First-principles data

NiAs-type vanadium phosphide (VP)
functional: GGA-PBEsol
lowest q = 0 optical phonon frequency ν_opt (minus sign if imaginary): 271.4 1/cm
isotropically averaged linear thermal expansion coefficient (TEC) at room temperature: 7.511 ppm/°C
basal-plane linear expansion coefficient α⊥ at room temperature: 9.468 ppm/°C
linear expansion coefficient α∥c at room temperature: 3.597 ppm/°C
mean Gruneisen parameter ⟨γ⟩ (300 K): 1.447
Cp (300 K): 42.90 J/(mol K)

FeSi-type RuSi (P213)
functional: PET-OMAD-S (machine-learned potential)
lowest q = 0 optical phonon frequency ν_opt (minus sign if imaginary): 136.1 1/cm
isotropically averaged linear thermal expansion coefficient (TEC) at room temperature: 5.527 ppm/°C
mean Gruneisen parameter ⟨γ⟩ (300 K): 1.186
Cp (300 K): 43.86 J/(mol K)
entropy at 298.15 K: 48.24 J/(mol K)

lithium tetrafluoroborate (LiBF4) (I4₁/a, tetragonal)
functional: a learned potential, harmonic, on a structure that the potential relaxed and DFT didn't
upper edge divided by lower edge of the lowest-frequency gap in the phonon spectrum computed with a machine-learning force field (1 without a gap): 1.09
zero-point energy from a machine-learned potential: 85.9 meV/atom
vibrational entropy at 298 K from a machine-learning potential: 114.0 J/(mol K)

Ga3 Pd7 (C2/m, monoclinic)
functional: a learned potential, quasi-harmonic to first order, at constant pressure, on a structure that the potential relaxed and DFT didn't
constant-pressure heat capacity at room temperature from a machine-learning potential: 244 J/(mol K)

Ge1 Ir2 S1 Se2 (P2₁, monoclinic), element: Ge
functional: a learned potential, harmonic, at constant volume, on a structure that the potential relaxed and DFT didn't
harmonic heat capacity at 298 K by a learned potential: 135.0 J/(mol K)

O1 Te1 Zr1 (P4/nmm, tetragonal)
functional: r2SCAN+rVV10, quasi-harmonic to first order, at constant pressure
Cp(300 K) from r2SCAN: 65.4 J/(mol K)

Sn3SiO8 (Immm)
functional: GGA-PBEsol
mean high-frequency relative permittivity: 4.369
isotropically averaged linear thermal expansion coefficient (TEC) at room temperature: 4.660 ppm/°C
mean Gruneisen parameter ⟨γ⟩ (300 K): 1.031
Cp (300 K): 216.8 J/(mol K)
entropy at 298.15 K: 196.4 J/(mol K)
isotropically averaged refractive index n(λ → ∞): 2.090

rock salt rubidium chloride (RbCl) (Fm3̄m, cubic)
functional: PET-OMAD-S (machine-learned potential)
isotropically averaged linear thermal expansion coefficient (TEC) at room temperature: 37.46 ppm/°C
mean Gruneisen parameter ⟨γ⟩ (300 K): 1.566
Cp (300 K): 51.62 J/(mol K)
entropy at 298.15 K: 95.88 J/(mol K)
observed: linear thermal expansion coefficient 38.13 10⁻⁶/K (powder, 293 to 463 K, X-ray diffraction), Grüneisen parameter 1.609 (rock salt, 295 K), heat capacity 51.21 J/(mol K) (rock-salt, 298 K), standard entropy 95.9 J/(mol K) (B1, 298.15 K)